rhombohedral ordered Al$_{0.5}$Sc$_{0.25}$In$_{0.25}$N in R-3m
functional: PET-MAD-S 1.6 (machine-learned potential)
G$_{H}$: 151.8 GPa
Hill-averaged Young's modulus: 372.2 GPa
elastic modulus C$_{11}$: 450.6 GPa
elastic modulus C$_{12}$: 133.5 GPa
elastic modulus C$_{13}$: 89.50 GPa
elastic modulus C$_{33}$: 511.0 GPa

tetragonal RbAuO in I4/mmm
functional: rev-vdW-DF2
volumetric mass density: 6.89 g/cc
energy relative to competing phases: -44 meV per atom

monoclinic EuSO$_{4}$ in P2$_{1}$/c
functional: r2SCAN meta-GGA
ΔE$_{f}$: -2.36 eV per atom

orthorhombic CaMgGeO$_{4}$ in Pnma
functional: HSE06 hybrid DFT
magnetization M: 0.00 μB/atom

monoclinic WIr$_{3}$O$_{8}$ in P2/m
functional: DFT (PBE)
volumetric mass density: 11.01 g/cc
average nearest-neighbor distance ⟨d$_{NN}$⟩: 1.982 Å
lattice parameter a: 4.624 Å
unit cell dimension b: 3.124 Å
c: 9.282 Å
β (conventional cell): 90.81 °

β-LiAl in Fd-3m, +1.5% uniaxial strain along [111]
functional: DFT (PBEsol)
remark: doubtful
basal-plane Drude plasma energy ħω_p: 2.795 eV

rocksalt ScN, at 4 GPa
functional: DFT (PBE)
atomic volume: 11.3 Å³ per atom
experiment: ScN (Fm-3m) at ambient pressure: volume 11.39 Å³/atom (diffraction)

La2Co2Te in P63/mmc
functional: r2SCAN meta-GGA
remark: the magnetic order is undecided
magnetization M: 0.45 μB/atom

monoclinic HfF$_{4}$ in P2/c
functional: rev-vdW-DF2
remark: doubtful
lowest zone-center optical phonon frequency (negative if imaginary): 85.03 cm-1

orthorhombic VRu in Pmma
functional: r2SCAN meta-GGA
maximum local moment m$_{max}$: 0.63 μ_B
magnetization: 0.00 T
spin polarization ratio at the Fermi energy (absolute value): 0.0 %
magnetic energy difference ΔE = E$_{other}$ − E$_{FM}$ (lowest-energy other order): -13 meV per magnetic atom

trigonal Re$_{2}$Cu$_{8}$Al$_{5}$ in P-3m1
functional: r2SCAN+rVV10
spin polarization of the current (negative for minority spin): 0.0 %
root mean square Fermi velocity: 6.41 10⁵ m/s
lowest plasma frequency ω$_{p}$ along any direction: 4.11 eV
resistivity–MFP product: 13.2 10⁻¹⁶ Ω m²
product of bulk resistivity and mean free path along the most favourable axis: 11.7 10⁻¹⁶ Ω m²
ρλ along the worst axis: 17.8 10⁻¹⁶ Ω m²

trigonal SrGaGeH in P3m1, +1% biaxial strain in the (0001) plane
functional: MS2
computed min. direct gap: 0.548 eV

orthorhombic NaFeO$_{3}$ in Pmc2$_{1}$
functional: HSE06 hybrid DFT
maximum local moment m$_{max}$: 2.12 μ_B
magnetization: 0.00 T

tetragonal ordered Ba$_{3}$Hf$_{0.5}$Ti$_{0.5}$O$_{5}$ in I-42m
functional: DFT-LDA
computed band gap: 2.70 eV

orthorhombic RbAuSe in Cmcm, +0.8% biaxial strain in the (100) plane
functional: GW (G₀W₀@PBEsol)
computed band gap: 2.84 eV

tetragonal Mo$_{2}$N in I4$_{1}$/amd
functional: r2SCAN+rVV10
computed band gap: 0.00 eV
experiment: Mo2N (phase not stated): band gap 0 eV (a metal, no gap)

hexagonal Mg(OH)Cl in P6$_{3}$mc
functional: rev-vdW-DF2
volumetric mass density: 2.49 g/cc
energy relative to competing phases: -28 meV per atom

orthorhombic Hf$_{3}$Ni$_{2}$Si$_{3}$ in Cmcm
functional: DFT (PBE)
volumetric mass density: 9.97 g/cc
energy relative to competing phases: -4 meV per atom
cohesive energy: 6.18 eV per atom
density of states at the Fermi energy: 0.43 per eV per atom
experiment: density 9.97 g/cm³ (orthorhombic, X-ray density, X-ray diffraction)

monoclinic ZrVO$_{3}$(PO$_{4}$) in P2$_{1}$/c
functional: r2SCAN meta-GGA
volumetric mass density: 2.53 g/cc
energy relative to competing phases: 16 meV per atom
cohesive energy: 6.23 eV per atom

orthorhombic ordered Ge$_{0.8}$Si$_{0.2}$ in Imma, +3% biaxial strain in the (001) plane
functional: GFN1-xTB (tight binding)
computed band gap: 0.00 eV
experiment: unstrained Ge0.8Si0.2 (diamond, random alloy, Fd-3m): band gap 0.85 eV (300 K)

trigonal LiMnTe$_{2}$ in P3m1
functional: DFT (PBE)
volumetric mass density: 4.32 g/cc
energy relative to competing phases: 200 meV per atom
cohesive energy: 2.89 eV per atom
density of states at the Fermi energy: 0.49 per eV per atom

orthorhombic CsBaI$_{3}$ in Cmcm
functional: r2SCAN+rVV10
magnetization M: 0.00 μB/atom

rhombohedral LiVO$_{3}$ in R3c, gap: own, wavelength: 589, thickness: 500
functional: r2SCAN with independent particles and r2SCAN's gap
high-frequency dielectric constant ε$_{∞}$ in the independent-particle approximation: 6.54

tetragonal NbPt$_{5}$Si in P4/mmm
functional: r2SCAN meta-GGA
volumetric mass density: 16.72 g/cc
energy relative to competing phases: 24 meV per atom
cohesive energy: 6.36 eV per atom
density of states at the Fermi energy: 0.69 per eV per atom